AuPS2 [Cm], +2.4% uniaxial strain along [001] by r2SCAN+D3(BJ) -> atomic volume 21.9 Å3/atom
NiAs-type IrSn [P63/mmc] by DFT-r2SCAN -> atomic volume 19.4 Å3/atom; vs measured: volume = 19.05 Å³/atom (diffraction)
orthorhombic In4 N1 Sb3 [Pmm2] by DFT-r2SCAN -> atomic volume 29.1 Å3/atom
WMo2O6 [P42/mnm] by DFT-HSE06 -> atomic volume 11.5 Å3/atom
tetragonal C4 Cr4 La1 [I4/m] by DFT-r2SCAN -> atomic volume 11.6 Å3/atom
Mg2MnRuAs2 [Ibam] by DFT-r2SCAN -> atomic volume 17.0 Å3/atom
SrY2PtO6 [P21/c] by DFT-r2SCAN -> atomic volume 13.8 Å3/atom
orthorhombic Al1 Cu14 Mn1 [Amm2] by DFT-r2SCAN -> atomic volume 11.8 Å3/atom
MgLiVO4 [Cmcm], at 2.5 GPa by PET-OMAD-S+D3(BJ) (machine-learned potential) -> atomic volume 10.2 Å3/atom; vs measured: MgLiVO4 (Cmcm) at ambient pressure: volume = 10.80 Å³/atom (293 K, diffraction)
orthorhombic Co5 Ge5 Li3 Sc1 Ti1 V3 [Imm2] by r2SCAN+rVV10 -> atomic volume 12.6 Å3/atom
Zn3PtSn8 [Pm-3m] by optB88-vdW -> atomic volume 25.2 Å3/atom
monoclinic Cr1 H2 O4 V1 [C2/m] by r2SCAN+U+rVV10 -> atomic volume 8.9 Å3/atom
hexagonal Se2 W1 [P-6m2], -1.5% equibiaxial strain in (0001) by r2SCAN+D3(BJ) -> atomic volume 20.6 Å3/atom; vs measured: unstrained Se2 W1 (P63/mmc): volume = 20.26 Å³/atom (diffraction)
monoclinic Pd2 Te3 Zr1 [P21/m] by r2SCAN+rVV10 -> atomic volume 25.7 Å3/atom
triclinic Li7 O12 Ti5 [P1] by r2SCAN+U -> atomic volume 9.1 Å3/atom
rhombohedral C2 Si1 Ti1 [R3m], -1% equibiaxial strain in (0001) by rev-vdW-DF2 -> atomic volume 11.6 Å3/atom
rhombohedral ordered In0.5Ga2.5BP4 [R3m] by DFT-PBEsol -> atomic volume 18.5 Å3/atom
tetragonal Mn2 Mo1 Pd9 [P4/mmm] by DFT-r2SCAN -> atomic volume 14.9 Å3/atom
UCu2 [Cmcm] by SevenNet-0 (machine-learned potential) -> atomic volume 16.6 Å3/atom
Co2AlB2 [P4/mbm] by DFT-r2SCAN -> atomic volume 8.6 Å3/atom
Fe2Rh2Pt5 [Fmmm] by DFT-r2SCAN -> atomic volume 14.4 Å3/atom
rhombohedral ordered HgS0.6Te0.4 [R3m] by GAM -> atomic volume 32.5 Å3/atom
monoclinic Ag1 Ba1 Sb1 Se3 [P21/m] by DFT-r2SCAN -> atomic volume 28.4 Å3/atom
tetragonal Ni1 Pd1 Zn2 [P4/mmm] by DFT-PBEsol -> atomic volume 12.7 Å3/atom
Hf3Al2 [P4/mbm] by DFT-r2SCAN -> atomic volume 19.6 Å3/atom
orthorhombic Nb1 Ta1 Zn1 [Cmmm] by DFT-r2SCAN -> atomic volume 16.6 Å3/atom
orthorhombic Ca3 Pt1 [Pnma] by DFT-r2SCAN -> atomic volume 30.3 Å3/atom
tetragonal Ba1 In1 O1 Sr2 [P4/mmm] by DFT-r2SCAN -> atomic volume 29.9 Å3/atom
orthorhombic Ga1 Ge1 Sc2 [Amm2] by DFT-r2SCAN -> atomic volume 19.4 Å3/atom
hexagonal B6 Hf1 Ta1 Y1 [P6mm] by DFT-r2SCAN -> atomic volume 10.2 Å3/atom
rhombohedral Hg1 In4 P4 Te1 [R3m] by DFT-r2SCAN -> atomic volume 27.4 Å3/atom
monoclinic Hf1 In2 Zn1 [C2/m] by rev-vdW-DF2 -> atomic volume 19.8 Å3/atom